Sc2(CO3)3 in I213
functional: DFT-r2SCAN
EFG V_zz (Sc): 4.17 ×10²¹ V/m²
EFG asymmetry (Sc): 0.00
magnitude of C_Q(Sc): 22.2 MHz
highest nuclear quadrupole resonance frequency of scandium: 4.75 MHz
EFG V_zz (C): 2.72 ×10²¹ V/m²
EFG asymmetry (C): 0.52

intermetallic YAu2Zn2Ga2 in R-3m
functional: DFT-r2SCAN
electronic density of states N(E_F) with SO coupling: 0.33 per eV per atom

Cr2GaN MAX phase, (0001) facet, outermost layer Ga, subsurface Cr
functional: DFT-r2SCAN
work function φ: 4.58 eV

C17H16N2 in P-1, H vacancy, site 2i at 0.44 0.54 0.37
functional: r2SCAN+rVV10 with HSE06 band edges
no-phonon line energy for electron trapping by the defect in charge state +1: 2.52 eV
d_FC (electron capture, initial charge state +1): 0.27 eV
average phonon energy ⟨ħω⟩ for electron trapping at a defect of charge +1: 84 meV
classical nonradiative multiphonon (NMP) barrier for electron capture in charge state +1: 4.62 eV
luminescence peak if a centre of charge +1 captures an electron radiatively: 2.24 eV
full width at half maximum of the emission band at 300 K for electron capture at charge +1: 0.37 eV

palladium platinum selenide (Pd3PtSe4) in P42/m
functional: DFT-r2SCAN
mean net atomic charge of Pd from Bader analysis: 0.21 e
mean net atomic charge of Pt from Bader analysis: 0.03 e
mean net atomic charge of Se from Bader analysis: -0.17 e

AmSe2I2 in P-1
functional: r2SCAN+rVV10
electronic DOS at the Fermi energy: 0.30 per eV per atom

intermetallic Sr2Ca6PtAg in Fm-3m
functional: DFT-r2SCAN
magnetization M: 0.04 Bohr magnetons per atom

intermetallic La2ScSn2 in Immm
functional: OFR2
near-Fermi-level density of states (DOS, window half-width ≈ 0.2 eV): 0.934 states/eV per atom

magnesium palladium platinum oxide (MgPdPt2O6) in Cmmm
functional: DFT-r2SCAN
average on-site harmonic force constant for magnesium: 93 N/m
average on-site harmonic force constant for palladium: 418 N/m
average on-site harmonic force constant for platinum: 661 N/m
average on-site harmonic force constant for oxygen: 284 N/m

Lu2Si2O7 in C2/m, interstitial Si
functional: r2SCAN with HSE06 band edges
remark: further charges may be stable
number of unpaired spins in charge state +4: 0.00
number of unpaired spins in charge state +2: 0.00
number of unpaired spins in charge state +1: 1
number of unpaired spins in charge state 0: 0.00
number of unpaired spins in charge state -2: 0.00

intermetallic ScZnIn in Imm2
functional: DFT-r2SCAN
magnitude of C_Q(In): 219 MHz
highest nuclear quadrupole resonance frequency of indium: 36.5 MHz

barium zinc nitride (Ba3Zn3N4) in Cm, spin-restricted
functional: DFT-r2SCAN
formation energy per atom: -0.37 eV/atom

intermetallic In4Ga5Sn in P4/nmm
functional: DFT-r2SCAN
In 5s PDOS at E_F (states/eV/In atom): 0.12
In 5p PDOS at E_F (states/eV/In atom): 0.27
Ga 4s PDOS at E_F (states/eV/Ga atom): 0.096
Ga 4p PDOS at E_F (states/eV/Ga atom): 0.25
Sn 5s PDOS at E_F (states/eV/Sn atom): 0.044
Sn 5p PDOS at E_F (states/eV/Sn atom): 0.80

intermetallic MgPt3In5 in C2/c
functional: DFT-r2SCAN
mean net atomic charge of Mg from Bader analysis: 1.59 e
mean net atomic charge of Pt from Bader analysis: -1.56 e
mean net atomic charge of In from Bader analysis: 0.62 e

Gd2Ti2O7 in Fd-3m
functional: DFT-r2SCAN
pressure derivative of the highest mode frequency: 4.9 cm-1/GPa
Grüneisen constant of the highest-frequency vibration: 1.29
γ_min for phonon modes with ω ≥ 50 cm-1: -0.02
bulk modulus of elasticity: 202 GPa
experiment: bulk modulus 176 GPa (high-pressure X-ray diffraction)

intermetallic CuAg4Zn4 in I4/mmm
functional: DFT-r2SCAN
bulk modulus K: 109 GPa

silver chromium iridium oxide (AgCrIrO6) in P-31c
functional: DFT-r2SCAN
d(log moment)/d(log volume): 0.58
bulk modulus: 88.4 GPa

calcium uranium oxide (Ca2UO5) in P21/c
functional: DFT-r2SCAN
energy above the convex hull: 26 meV/atom
cohesive energy per atom: 6.40 eV/atom
theoretical density: 5.67 g cm⁻³
heat of formation with spin-orbit effects included: -3.449 eV/atom
experiment: density 5.55 g/cm³ (294.65 K)

lithium chromium oxide (Li3CrO4) in Pmn21
functional: r2SCAN+U
bulk modulus K: 70 GPa

intermetallic CoIn3 in P42/mnm, (1 0 0) facet, outermost layer 2 In, subsurface CoIn2
functional: DFT-r2SCAN
work function φ: 4.35 eV

Sr3Pd3Cu in C2/m
functional: DFT-r2SCAN
Sr 4d PDOS at E_F (states/eV/Sr atom): 0.29
Pd 4d PDOS at E_F (states/eV/Pd atom): 0.098
Cu 3d PDOS at E_F (states/eV/Cu atom): 0.077

barium aluminum telluride (BaAl4Te7) in Pc
functional: r2SCAN+rVV10
band-gap shift per unit pressure: -42.9 meV/GPa
theoretical dE_g/d ln V: 1.17 eV
theoretical change in the smallest direct energy gap per unit volumetric strain: 1.17 eV
bulk modulus: 27.3 GPa

intermetallic Sc3Co8In in P3m1
functional: DFT-r2SCAN
electron occupation of the 5p subshell per indium atom: 2.8
band center ε_5p − E_F of occupied In states: -3.53 eV

intermetallic Nb3Fe8Pt in P3m1
functional: DFT-r2SCAN
Nb 4d PDOS at E_F (states/eV/Nb atom): 1.59
Fe 3d PDOS at E_F (states/eV/Fe atom): 0.75
Pt 5d PDOS at E_F (states/eV/Pt atom): 0.42

hafnium titanium palladium antimonide (Hf2TiPd4Sb4) in I-42m
functional: DFT-r2SCAN
highest polar LO phonon frequency: 239 cm-1

stannite-type Cu2HgSiTe4, substitutional lithium on the mercury site (LiHg), at the chemical potential limit most favorable to the defect
functional: r2SCAN+rVV10 with HSE06 band edges
formation energy (charge 0, Fermi level at VBM): 0.48 eV
formation energy (charge -1, Fermi level at VBM): 0.51 eV

RbUBr4 in C2/c
functional: r2SCAN+U
energy above the convex hull: 71 meV/atom
theoretical density: 4.82 g cm⁻³

intermetallic MgTiAu6 in C2/m
functional: DFT-r2SCAN
ħω_p: 3.03 eV
r.m.s. Fermi speed: 3.81 ×10⁵ m/s
interconnect figure of merit ρλ: 22.9 ×10⁻¹⁶ Ω m²
lowest plasma frequency ω_p: 2.49 eV
largest principal plasma frequency: 3.28 eV
ρλ product along the best axis: 19.4 ×10⁻¹⁶ Ω m²

silver manganese fluoride (AgMnF4) in I41md
functional: r2SCAN+U
energy above the convex hull: 40 meV/atom
theoretical density: 4.63 g cm⁻³

RbGe2VCl8 in P-1
functional: r2SCAN+U+rVV10
average electron effective mass: 11.00 m_0

Pt2Si(101) [I4/mmm]/AlP(110) [F-43m] interface
functional: r2SCAN+rVV10
remark: this method failed a lab check: work of separation
work of interfacial separation: 1.72 J/m2

intermetallic Ni3IrGa2 in P2/m
functional: DFT-r2SCAN
magnetization M: 0.07 Bohr magnetons per atom